According to rev-vdW-DF2, Ca3InN [Pm-3m] has a DOS near EF (about ±0.2 eV) of 0.702 states/eV per atom.
At the DFT-r2SCAN level, monoclinic Th2CoAu [P2_1/m, #11] shows a mean Bader charge on thorium atoms of 1.43 e, a mean Bader charge on cobalt atoms of -1.45 e and a mean Bader charge on gold atoms of -1.40 e.
According to r2SCAN+rVV10, P4_2/mnm RuO2(101) grown on P6_3mc CdSe(10-10) (remark: this method failed a lab check: work of separation) has a separation work of 0.75 J m⁻².
At the r2SCAN+rVV10 level, BaAg2SiTe2S2 [Fmm2] shows a me* along b of 0.31 mₑ, a me* along a of 0.32 mₑ and an electron effective mass along [001] of 0.40 mₑ.
According to r2SCAN+rVV10, orthorhombic La5NiTe2 [Pbam, #55] has an elastic constant C11 of 56.8 GPa, an elastic constant C12 of 30.1 GPa, an elastic constant C13 of 44.0 GPa, an elastic constant C22 of 84.4 GPa, an elastic constant C23 of 46.3 GPa and an elastic constant C33 of 78.7 GPa.
At the HSE06 with spin-orbit coupling level, cubic CsSnCl3 [Pm-3m, #221] (geometry optimized at the r²SCAN+rVV10 level) shows a computed smallest valence-to-conduction band separation at the same k-point of 0.78 eV. Experiment gives it an optical gap of 2.83 eV (at room temperature, by diffuse reflectance, on a powder).
According to r2SCAN+U, monoclinic Mn2(PO4)F [C2/c, #15] (remark: without LO-TO splitting) has a highest-frequency Γ mode without LO–TO splitting of 1114 cm⁻¹.
According to DFT-r2SCAN, monoclinic FrRbAt2O6 [Pm, #6] has an effective mass of electrons of 0.47 mₑ.
According to r2SCAN+U, tetragonal RbFeF4 [P4/mmm, #123] has a TN of 227 K, a T_MFA of 444 K, a θCW of -465 K, a bandwidth of the spin-wave dispersion of 46 meV, a spin-wave velocity along the fastest direction of 19 km/s and a slowest spin-wave velocity vsw of 4.2 km/s. Measurements on RbFeF4 (phase not stated) find a Néel temperature of 133.4 K.
At the DFT-r2SCAN level, cubic TiFeRuGe [F-43m, #216] (temp. 300 K) shows a frequency at which the normalised accumulated lattice thermal conductivity for 100 nm crystallites reaches 50% of 140 cm⁻¹ and a frequency at which the normalised accumulated lattice thermal conductivity for 100 nm crystallites reaches 90% of 250 cm⁻¹.
At the DFT-r2SCAN level, the N_{O}–B_{Si} complex in tetragonal HfSiO4 [I4_1/amd, #141] shows a pair binding energy ((B_{Si}–N_{O})³⁺ from B_{Si}¹⁻ + N_{O}⁴⁺, positive if bound) of 4.60 eV, a pair binding energy ((B_{Si}–N_{O})¹⁻ from B_{Si}¹⁻ + N_{O}⁰, positive if bound) of 0.33 eV and a pair binding energy ((B_{Si}–N_{O})²⁻ from B_{Si}¹⁻ + N_{O}¹⁻, positive if bound) of -0.57 eV.
At the DFT-r2SCAN level, CoNi3Pt [P21/m] shows an EFG Vzz (Co) of -1.91 ×10²¹ V/m², an asymmetry parameter of the electric field gradient at Co of 0.26, a Co quadrupolar coupling constant CQ (absolute value) of 19.4 MHz and a highest NQR transition frequency for Co of 4.13 MHz.